DFT results

formula; space group; case; functional; remark; result; experimental value
Rh2Ni6V; C2/m; -; r2SCAN + spin-orbit coupling; -; orbital moments (spins along b, V) -0.004 μB; -
AlGa2PSb2; I-4m2; -; PET-MAD-S 1.6 (machine-learned potential); -; lowest optical phonon at the zone centre (negative if imaginary) 61.39 cm⁻¹; -
Cr2Mn3C2; C2/c; -; r2SCAN + spin-orbit coupling; -; "magnetic anisotropy constant 0.26 MJ/m³; magnetic anisotropy energy 0.023 meV per magnetic atom; magnetic anisotropy field 1.3 T; magnetic hardness parameter 1.14; bound on the energy product 49 kJ/m³; spin magnetisation 0.50 T"; -
Zn4RuZr; F-43m; -; r²SCAN; -; "shear modulus 90.5 GPa; Young's modulus 227 GPa; Poisson ratio 0.26; density 8.72 g/cm³; hydrostatic bulk modulus 155 GPa; universal anisotropy index 0.04"; -
ZrH2I2Br2; C2/m; -; r2SCAN+rVV10; -; band centre from the valence band top (filled shells, Br 4p) -1.42 eV; -
columbite Nb2CoO6; -; -; PBEsol; -; volume 11.0 Å³ per atom; volume = 11.32 Å³/atom (diffraction)
Sr2P2S6·10H2O; P-1; -; r2SCAN+rVV10; -; "energy above hull 25 meV/atom; cohesive energy 3.76 eV/atom; density 2.20 g/cm³"; -
Zn2Sr6Ba; C2/m; -; r²SCAN; -; "cohesive energy 1.79 eV/atom; density 3.27 g/cm³"; -
Ca2Al2O5; Ima2; interstitial Ca, in the growth that favours it most; r2SCAN with HSE06 band edges; further charges may be stable; formation energy with Fermi level in mid gap 2.55 eV; -
Al3Ga2Ag (010) surface; C2/m; film thickness 8.7 Å; r²SCAN; -; work function 4.02 eV; -
Rh4ScSi2; Pnma; -; r²SCAN; -; "states at the Fermi level per eV per atom of its element (Sc 3d) 0.28; states at the Fermi level per eV per atom of its element (Rh 4d) 0.47; states at the Fermi level per eV per atom of its element (Si 3p) 0.16"; -
VBi3O7; P-1; -; r²SCAN; -; "elastic constant (C24) 8.4 GPa; elastic constant (C25) -0.9 GPa; elastic constant (C26) -3.1 GPa; elastic constant (C34) 4.9 GPa; elastic constant (C35) -5.6 GPa; elastic constant (C36) -2.9 GPa"; -